Computed values

YSbSe4 (space group P21/m) was studied in r2SCAN+rVV10, where its heat of formation equals -1.0 eV atom⁻¹.
orthorhombic BiY₃O₇ (space group Cmcm) was studied in HSE06, where its calculated Eg (direct) equals 3.11 eV, its calculated band-gap energy (incl. SOC) equals 2.92 eV and its calculated Eg^dir (with SOC) equals 3.15 eV.
Within r2SCAN, orthorhombic Ir₂Ca₃Ge₂ (space group Pbcm) is found to have a Fermi-level DOS including spin-orbit effects of 0.32 per eV per atom.
Within r2SCAN+U+rVV10, monoclinic PtFeCl₆ (space group C2/c) is found to have a shortest Pt–Cl bond length of 2.33 angstrom and a shortest Fe–Cl bond length of 2.46 angstrom.
Within r2SCAN+U, orthorhombic CeBaLiO₃ (space group Cmcm) is found to have a hole eff. mass (b direction) of 38 mₑ.
Within r2SCAN, orthorhombic Pm₂RbF₇ (space group Cmmm) is found to have an electron mass parallel to the c-axis of 0.56 mₑ, an electron effective mass me* along the a direction of 0.61 mₑ and an electron effective mass along [010] of 0.65 mₑ.
Within r2SCAN+rVV10, BaRhSb2 (space group Cmcm) (remark: metallic, and in good metals electrons carry most of the heat) is found to have a Pugh ratio (K/G) of 2.19, a speed of sound (longitudinal) of 3.87 km s⁻¹, a speed of sound (transverse waves) of 2.06 km s⁻¹, an average sound velocity of 2.30 km s⁻¹, a Debye temperature (ΘD) of 229 K and a minimum lattice contribution to the thermal conductivity of 0.49 W/(m·K).
Within DD-RSH-CAM, tetragonal Zn₄S₂SeTe (space group P4̄m2) is found to have a calculated energy band gap of 2.2 eV.
trigonal Al₂Rh₂Si (space group P3̄m1) was studied in MACE-MPA-0 (machine-learned potential), where its polycrystalline shear modulus in the Voigt-Reuss-Hill approximation equals 73.32 GPa, its VRH Young's modulus equals 193.2 GPa, its elastic stiffness c11 equals 262.7 GPa, its elastic stiffness c12 equals 149.2 GPa, its elastic stiffness c13 equals 121.3 GPa and its elastic stiffness c33 equals 279.6 GPa.
C on As's site in BeZnGe2As4 (space group I-4) was studied in r2SCAN with HSE06 band edges, where its ε(0/-) − Ev equals 0.03 eV and its Ec − ε(0/-) equals 1.28 eV.
Within PBEsol, monoclinic Sr₂Ba₂SiGeS₈ (space group Pm) is found to have a calculated minimum direct band gap of 2.541 eV.
tetragonal GaTiSc₂C (space group P4/mmm) was studied in BEEF-vdW, where its heat of formation equals -0.6 eV atom⁻¹.
A random alloy of Fe0.5Mn0.5Si (space group P213) was studied in r2SCAN, where its heat of formation equals -0.3 eV atom⁻¹.
Within HSE06 + spin-orbit coupling, conduction electrons in cubic Bi₆Sr₄O₁₉ (space group I23) is found to have a S at carrier concentration 1e+18 cm⁻³ and T = 900 K of -513 μV K⁻¹, a S at carrier concentration 1e+19 cm⁻³ and T = 900 K of -317 μV K⁻¹ and a S at carrier concentration 1e+20 cm⁻³ and T = 900 K of -140 μV K⁻¹.
Within r2SCAN, orthorhombic ZnCuCa (space group Imm2) is found to have a free-carrier plasma frequency of 4.87 eV, a √⟨v_F²⟩ of 6.04 ×10⁵ m/s, an electrical resistivity times electron MFP of 13.5 ×10⁻¹⁶ Ω m², a lowest free-carrier plasma energy of 4.11 eV, a highest plasma frequency ωp in any direction of 6.07 eV and a figure of merit ρλ along the optimal transport axis of 9.13 ×10⁻¹⁶ Ω m².
Within r2SCAN, orthorhombic RbCO₂F (space group Pnma) is found to have a volume of 18 Å³/atom.
orthorhombic La₃Si₄(001) (space group Immm) was studied in r2SCAN, where its work function equals 2.3 eV.
orthorhombic Hg₄CdSTe₄ (space group Imm2) was studied in PET-MAD-S 1.6 (machine-learned potential), where its heat of formation equals -0.3 eV atom⁻¹.
orthorhombic BiSc₂SbO₈ (space group Cmmm) was studied in SevenNet-0 (machine-learned potential), where its heat of formation equals -2.2 eV atom⁻¹.
Within r2SCAN+rVV10, monoclinic VCrSe₄ (space group P2/m) (remark: metallic, and in good metals electrons carry most of the heat) is found to have a Pugh ratio (K/G) of 1.84, a speed of sound (longitudinal) of 3.34 km s⁻¹, a speed of sound (transverse waves) of 1.88 km s⁻¹, an average sound velocity of 2.09 km s⁻¹, a Debye temperature (ΘD) of 226 K and a minimum lattice contribution to the thermal conductivity of 0.52 W/(m·K).
Within HSE06, neutral Fᵢ in monoclinic Ga₄In₃P₅As₂ (space group Cm) (42-atom simulation cell) (remark: doubtful) is found to have a calculated largest Eg near the Fermi energy of 1.001 eV, a total magnetic moment per cell of 0.000 μB and a largest single-site spin moment (m_max) of 0.000 μB.
monoclinic TaLaO₄ (space group C2/c) was studied in r2SCAN, where its volume equals 14 Å³/atom. When TaLaO4 (Cmc21) is measured, the volume is 13.70 Å³/atom (diffraction).
Within r2SCAN+rVV10, monoclinic Ba₂S₃ (space group Cm) is found to have an electron DOS effective mass of 3.7 mₑ, a conduction band effective density of states Nc at 300 K of 1.8e+20 per cm³, a splitting between the lowest and second-lowest conduction bands of 0.55 eV, a valence-band hole effective mass of 1.4 mₑ, a mdh* of 1.8 mₑ and a valence band effective density of states Nv at 300 K of 6.2e+19 per cm³.
Within r2SCAN+rVV10, an I4̄2d CuInTe₂(110)/Cmc2₁ Mg₂PN₃(100) stack is found to have a work per unit area to separate the interface into two free surfaces of 0.464 J m-2, a minimum atom–atom distance between film and substrate of 2.25 angstrom and an interfacial dipole of 0.984 eV.
orthorhombic Co₅ZrB₂ (space group Immm) was studied in r2SCAN, where its Fermi-level DOS projected onto Zr 4d orbitals (per eV per Zr atom) equals 0.48, its Fermi-level DOS projected onto Co 3d orbitals (per eV per Co atom) equals 0.73 and its Fermi-level DOS projected onto B 2p orbitals (per eV per B atom) equals 0.15.
Hole-type charge carriers in monoclinic Rb₂H₃PO₈Se (space group Pc) was studied in r2SCAN + spin-orbit coupling (remark: The holes are so heavy that they may hop rather than move in bands, which the calculation assumes), where its highest power factor normalised by the relaxation time at 300 K equals 4.5 ×10¹⁰ W/(m K² s), its highest power factor normalised by the relaxation time at 600 K equals 4.1 ×10¹⁰ W/(m K² s) and its highest power factor normalised by the relaxation time at 900 K equals 3.5 ×10¹⁰ W/(m K² s).
Within r2SCAN+rVV10 with HSE06 band edges, the monolayer MoTe₂/Cu(100) interface (remark: this method failed a lab check: a barrier's change between two contacts, against spectra) is found to have an n-type Schottky barrier of 0.542 eV and a p-type Schottky barrier of 0.834 eV.
Within HSE06 + spin-orbit coupling, holes in MgZnSe2 (space group R3m) is found to have a highest power factor normalised by the relaxation time at 300 K of 8.0 ×10¹⁰ W/(m K² s), a highest power factor normalised by the relaxation time at 600 K of 24 ×10¹⁰ W/(m K² s) and a highest power factor normalised by the relaxation time at 900 K of 46 ×10¹⁰ W/(m K² s).
tetragonal YB₄ (space group P4/mbm) was studied in optB86b-vdW, where its a-axis length equals 7.093 angstrom and its lattice constant c equals 4.013 angstrom. In the lab, it shows a = 7.09, c = 4.01 Å (tetragonal D1e).
tetragonal Cu₂Ti₂GeSiAs₂ (space group P4̄m2) was studied in r2SCAN, where its C11 equals 245 GPa, its C12 equals 87.3 GPa, its C13 equals 81.8 GPa, its C33 equals 172 GPa, its C44 equals 71.2 GPa and its C66 equals 98.8 GPa.
A neutral V vacancy in BaV2O6 (space group C222) (site 8l at 0.18 0.43 0.26, V-rich) was studied in r2SCAN, where its formation energy equals 11.1 eV.
Within HSE06, rhombohedral Sc₄Ba₃O₉(022̄7) (space group R3̄m) (top layer Sc4Ba3O9, then Sc4Ba3O9, from the bulk band edges) is found to have a surface EA of 0.2 eV.